Task: estimate the r2SCAN result for AlB2-type ZrB2 (P6/mmm).
Answer: D$_{calc}$ 6.07 g/cm^3, E$_{coh}$ 7.09 eV/atom and N(E$_F$) 0.09 per eV per atom
Experiment gives it a density of 6.1 g/cm³ (hexagonal, hP3) and a cohesive energy of 7.11 eV per atom (hexagonal, atomization energy from thermochemical data at 298 K).

Q: What does r2SCAN give for ScInF₆ (scandium indium fluoride) (P2/c)?
A: The ΔH$_f$ is -3.5 eV/atom.

Task: estimate the PBEsol result for trigonal YScGaN$_3$ (P3m1).
Answer: calculated smallest valence-to-conduction band gap at the same k-point 1.773 eV

Task: estimate the HSE06 result for monoclinic InTeBr (P2$_1$/c).
Answer: calculated direct band gap 2.42 eV

Task: estimate the r2SCAN result for quartz-type BPO$_4$.
Answer: r2SCAN electronic dielectric constant 2.66
Experimentally, BPO4 (tetragonal I-4) has an electronic permittivity of 2.7 (single crystal, in the basal plane, 300 K, FTIR reflectivity).

Q: What does PBEsol give for rhombohedral Al$_2$CS (R3m)?
A: The softest optical mode frequency at q = 0 (negative if unstable) is 143.4 cm-1 and the mean electronic dielectric constant ε$_∞$ is 7.197.

Task: estimate the r2SCAN result for cubic SrHg (Pm$\bar{3}$m).
Answer: atomic volume 31 Å³ per atom
In experiments on it, the volume is 30.16 Å³/atom (diffraction).

Task: estimate the HSE06 result for tetragonal ZrTiO$_4$ (I4$_1$/amd).
Answer: atomic volume 12 Å³ per atom